DFT results

We ran GGA-PBEsol on ZrHgF6 (R-3) and found that its wavenumber of the lowest-lying optical phonon at the Brillouin zone centre (negative if imaginary) is 41.60 cm⁻¹, its one-third of the trace of the high-frequency dielectric tensor is 2.425, its mean long-wavelength refractive index is 1.557 and its Δn (ne − no) is 0.010.
When CsH2N (Cm) ((100) biaxial strain, ε = +1%) is calculated with HSE, the wavenumber of the lowest-lying optical phonon at the Brillouin zone centre (negative if imaginary) is 42.41 cm⁻¹.
We ran r2SCAN+U on IrFeK2O6 (Fm-3m) and found that its average QTAIM charge of K is 0.85 e, its average QTAIM charge of Fe is 1.95 e, its average QTAIM charge of Ir is 2.43 e and its average QTAIM charge of O is -1.01 e.
We ran r2SCAN shifted to the HSE06 gap + SOC on Bi2CaS4 (Pnma) and found that its n(0) is 3.17, its electronic dielectric constant is 10.1, its refractive index at 589 nm is 3.75, its long-wavelength birefringence is 0.051, its double refraction for 589 nm light is 0.198 and its E_onset (direct absorption, α = 1/μm) is 1.69 eV.
We ran HSE12 on AlNb4Ti5 (P4/mmm) (remark: doubtful: it relaxed to a cell whose proportions differ from the given one's by over 8%) and found that its mean atomic volume is 17 Å^3/atom.
We ran r²SCAN on SrCaPt4 (F-43m) and found that its intensity reflection coefficient at 450 nm is 49 %, its intensity reflection coefficient at 550 nm is 61 %, its intensity reflection coefficient at 633 nm is 61 % and its intensity reflection coefficient at 650 nm is 63 %.
When γ-Si3N4 (Fd-3m) (+5.4% shear strain between [001] and [110]) is calculated with GGA-PBEsol, the wavenumber of the lowest-lying optical phonon at the Brillouin zone centre (negative if imaginary) is 300.4 cm⁻¹, the one-third of the trace of the high-frequency dielectric tensor is 5.344 and the mean long-wavelength refractive index is 2.312. When unstrained Si3N4 (P63/m) is measured, the electronic permittivity is 4. When unstrained Si3N4 (amorphous) is measured, the refractive index is 2.05 (infrared).
We ran r2SCAN + SOC on electron transport in SnHgCu2Te3Se (Cm) (remark: The undoped crystal's own electrons and holes change the coefficient by 10 μV/K or more up to 10¹⁹ per cm³ at 300 K, up to 10²⁰ at 600 K and up to 10²⁰ at 900 K, and the second set's often at heavier doping and lower temperature too. Those values, of which some even have their sign reversed, hang on the overlap, and on giving electrons and holes the same relaxation time. r2SCAN can close a real gap. HSE06 gives these bands a gap of 0.15 eV) and found that its Seebeck coefficient (1e+18 cm⁻³ doping, 300 K) is 6 μV/K, its Seebeck coefficient (1e+19 cm⁻³ doping, 300 K) is 1 μV/K, its Seebeck coefficient (1e+20 cm⁻³ doping, 300 K) is -44 μV/K and its Seebeck coefficient (1e+21 cm⁻³ doping, 300 K) is -16 μV/K.
We ran r2SCAN+rVV10 on Ga2Mn2Se5 (P-3m1) and found that its electron DOS effective mass is 0.17 m_0, its Nc at room temperature is 1.8e+18 cm^-3, its separation between the lowest conduction band and the next one of the same spin is 0.45 eV, its effective mass of holes is 0.74 m_0, its hole DOS effective mass is 1.4 m_0 and its effective density of states in the valence band at room temperature is 4.4e+19 cm^-3.
We ran r2SCAN+rVV10 on Pt2Te3 (R-3m) (at T = 600 K) and found that its phonon frequency below which 50% of the heat is carried is 55 cm⁻¹ and its phonon frequency below which 90% of the heat is carried is 91 cm⁻¹.
When V3Ba5O12F apatite is calculated with r2SCAN + SOC, the magnitude of the valence-band spin splitting is 0.00 meV, the spin-splitting coefficient αVB is 0.00 eV Å, the SOC-induced conduction-band spin splitting is 0.00 meV and the spin-splitting coefficient αCB is 0.00 eV Å.
We ran r²SCAN on ZnPtNiMn (I-4m2) and found that its net magnetization is 0.0 μB per atom.